## Ge$_{4}$As$_{7}$N (space group R3), constrained to the Si$_{4}$As$_{7}$N lattice
PET-OMat-S (machine-learned potential) results
lowest zone-center optical phonon frequency (negative if imaginary): -34.07 1/cm

## B$_{2}$PAs (space group P$\bar{4}$m2), under biaxial strain of +1.5% in the (100) plane, other dimensions fixed
PET-OMat-S (machine-learned potential) results
lowest zone-center optical phonon frequency (negative if imaginary): 252.4 1/cm

## Cd3Zn2Te5 (space group R3m), -1.5% uniaxial strain along [11-20]
Stillinger-Weber (force field) results
lowest zone-center optical phonon frequency (negative if imaginary): 29.24 1/cm

## Zn$_{2}$InNO$_{2}$ (space group Cmc2$_{1}$)
r²SCAN results
lowest zone-center optical phonon frequency (negative if imaginary): 89.33 1/cm

## VRh7 (space group Fm-3m)
PET-OMat-S (machine-learned potential) results
lowest zone-center optical phonon frequency (negative if imaginary): 87.38 1/cm

## Eu2Bi3 (space group Immm)
PET-OMat-S (machine-learned potential) results
lowest zone-center optical phonon frequency (negative if imaginary): 37.49 1/cm

## beta-germanium nitride (space group P6$_{3}$/m), [1$\bar{1}$00], [11$\bar{2}$0] shear strain component = +2.4%
r²SCAN results
lowest zone-center optical phonon frequency (negative if imaginary): 112.4 1/cm
ε$_{∞}$ (isotropic average): 4.778
n$_{∞}$ (orientational average): 2.186
observed: unstrained Ge3N4 (Fd-3m): refractive index = 2.4 (Brillouin scattering combined with laser ultrasonics)

## L12 Fe$_{3}$Ga, (001) biaxial strain, ε = -1%
PET-OMat-S (machine-learned potential) results
lowest zone-center optical phonon frequency (negative if imaginary): 179.4 1/cm

## MgBePb2As4 (space group I-4)
SOGGA11 results
lowest zone-center optical phonon frequency (negative if imaginary): 28.48 1/cm

## Ta$_{2}$Co (space group I4/mcm), (001) biaxial strain, ε = -3%
r²SCAN results
lowest zone-center optical phonon frequency (negative if imaginary): 109.8 1/cm

## ScAgZnAl (space group F$\bar{4}$3m), (001) biaxial strain, ε = +3%
GGA-PBEsol results
lowest zone-center optical phonon frequency (negative if imaginary): 116.2 1/cm

## Mo4STe7 (space group P3m1), -3% uniaxial strain along [0001], other dimensions held
rVV10 results
lowest zone-center optical phonon frequency (negative if imaginary): 18.57 1/cm

## Mn2PtGe (space group P4/mmm), -2.4% uniaxial strain along [100]
HSE results
lowest zone-center optical phonon frequency (negative if imaginary): 85.97 1/cm

## ordered GaP$_{0.2}$As$_{0.8}$ (space group I$\bar{4}$m2), under biaxial strain of +1.6% in the (001) plane, other dimensions fixed
HSE results
lowest zone-center optical phonon frequency (negative if imaginary): 65.43 1/cm

## Y$_{2}$MnFe$_{3}$Al$_{4}$C$_{2}$ (space group Fmmm)
GGA-PBEsol results
lowest zone-center optical phonon frequency (negative if imaginary): 80.31 1/cm

## InSnSb (space group P3m1), ε_[0001] = +1.5%, uniaxial
r²SCAN results
lowest zone-center optical phonon frequency (negative if imaginary): 73.37 1/cm

## InGaAlVAs4 (space group Pm), +1.6% uniaxial strain along [100]
r²SCAN results
lowest zone-center optical phonon frequency (negative if imaginary): 45.90 1/cm

## PdAuSn$_{6}$ (space group R$\bar{3}$)
GGA-PBEsol results
lowest zone-center optical phonon frequency (negative if imaginary): 34.26 1/cm

## rocksalt tin monoselenide, ε_[111] = -3%, uniaxial
optPBE-vdW results
lowest zone-center optical phonon frequency (negative if imaginary): -42.31 1/cm

## ZrP2O6F2 (space group P-3m1), +3% biaxial strain in the (0001) plane
rVV10 results
lowest zone-center optical phonon frequency (negative if imaginary): 64.58 1/cm

## Cr$_{3}$N (space group P6$_{3}$22), (0001) biaxial strain, ε = -1.5%
r²SCAN results
lowest zone-center optical phonon frequency (negative if imaginary): 136.0 1/cm

## ordered PbSi$_{0.25}$Ge$_{0.75}$ (space group R3m)
HSE results
lowest zone-center optical phonon frequency (negative if imaginary): 10.07 1/cm

## Pb$_{7}$Sn$_{3}$ (space group C2/m), under biaxial strain of +2% in the (001) plane, other dimensions fixed
r²SCAN results
lowest zone-center optical phonon frequency (negative if imaginary): 11.91 1/cm

## K4ThO4 (space group C2/m)
GGA-PBEsol results
lowest zone-center optical phonon frequency (negative if imaginary): 94.91 1/cm

## MgInZr$_{8}$Au$_{2}$ (space group I4/mmm)
GGA-PBEsol results
lowest zone-center optical phonon frequency (negative if imaginary): 39.37 1/cm

## MgSc$_{3}$Ru$_{2}$ (space group P4/mmm)
r²SCAN results
lowest zone-center optical phonon frequency (negative if imaginary): 86.30 1/cm

## Hf2PtGa2 (space group C2/m)
SevenNet-l3i5 (machine-learned potential) results
lowest zone-center optical phonon frequency (negative if imaginary): 48.26 1/cm

## Hf$_{2}$ZrMo$_{3}$N$_{6}$ (space group P$\bar{6}$2m)
PET-OMat-S (machine-learned potential) results
lowest zone-center optical phonon frequency (negative if imaginary): 152.5 1/cm

## Pb3SnSeTe3 (space group P4/mmm)
GGA-PBEsol results
lowest zone-center optical phonon frequency (negative if imaginary): -28.20 1/cm

## ordered Sc$_{0.5}$Ga$_{0.5}$N (space group R$\bar{3}$m)
GGA-PBEsol results
lowest zone-center optical phonon frequency (negative if imaginary): 134.9 1/cm

## MnFePdNi (space group P2/m)
GGA-PBEsol results
remark: not the ground state
lowest zone-center optical phonon frequency (negative if imaginary): 99.31 1/cm

## MgYIr$_{2}$Ga$_{2}$ (space group P$\bar{3}$m1), (0001) biaxial strain, ε = -1%
GGA-PBEsol results
lowest zone-center optical phonon frequency (negative if imaginary): 72.41 1/cm